DFT results

CsFe2Se3 (Cmcm) by r2SCAN+rVV10 => me* along c 3.8 m0, conduction-band effective mass along b 5.6 m0, effective mass of electrons along the crystallographic a axis 6.4 m0
AgPd2Zn (P4/mmm), initial structure: P4/mmm by PBEsol (remark: doubtful: differences from other cells or methods may come from unequal k-meshes, smearings or other settings) => bulk modulus K 159 GPa
Cd3(SO4)F4 (P-3) by HSE06+D3 => V/N 13 A^3/atom
CdZn3Se4 (I-42m) by HSE06 => theoretical band-gap energy 2.1 eV; vs lab value: CdZn3Se4 (alloy, F-43m): band gap 2.46 eV (film, 15 K, photoluminescence)
ScAuZn2 (F-43m) by r2SCAN => unscreened Drude plasma energy 5.35 eV, energy of the lowest plasmon mode 13.01 eV, −ε1/ε2 at 633 nm 0.66, solar absorptance of an opaque sample 41 %, visible light transmission (VLT) through a 10 nm film 36 %, average interband dielectric loss factor ε″ over the 800–2500 nm band 28
K3La2PaS6 (C2/m) by r2SCAN+rVV10 => theoretical band-gap energy 0.0 eV
ZrV4W (F-43m) by r2SCAN => average volume of zirconium atoms by Bader partitioning 14.0 Å^3, average volume of vanadium atoms by Bader partitioning 13.4 Å^3, average volume of tungsten atoms by Bader partitioning 23.6 Å^3
FeB2 (Pnma) by r2SCAN => total (electronic + ionic) dielectric constant 51
SrO2(001) grown on GaAs(100) by r2SCAN+rVV10 => work of separation W_sep 0.903 J/m2, d_min (film–substrate) 1.82 angstrom, interfacial dipole -1.34 eV
MgAs2 (I4122) by r2SCAN+rVV10 => V/N 24 A^3/atom
TeO3(01-12) grown on Ca2ZnN2(001) by r2SCAN+rVV10 => work of separation W_sep 3.45 J/m2, d_min (film–substrate) 2.20 angstrom, interfacial dipole 5.96 eV
RbF(100) covered by K2MgH4(001) by r2SCAN+rVV10 with HSE06 band edges => valence band lineup (K2MgH4 measured from RbF) 3.65 eV, conduction band lineup (K2MgH4 measured from RbF) 0.513 eV
C4H14F6N8S2Si (P-1) by r2SCAN+rVV10 => zz component of the Si electric-field-gradient tensor in its principal axis system 0.96 ×10²¹ V/m², Si-site field-gradient asymmetry parameter 0.90, zz component of the S electric-field-gradient tensor in its principal axis system 21.4 ×10²¹ V/m², S-site field-gradient asymmetry parameter 0.71, abs(CQ) for S 35.9 MHz, highest S NQR frequency 19.4 MHz
(AsxSb1−x)2Te3 (x = 0.1) (R-3m), randomly substituted solid solution by r2SCAN+rVV10 => alloy formation energy relative to the end members 3.3 meV/atom, regular-solution interaction parameter 0.092 eV per shared site, mass density 6.33 g cm⁻³, volume in excess of the Vegard's law prediction 0.0 %
Cu2ZnCl4 (P-42m) by LDA => formation energy per atom -0.9 eV/atom
RaMoF6 (R-3m), (11-20)-plane biaxial strain: -1% by mBEEF => maximum site-projected spin moment 1.732 μB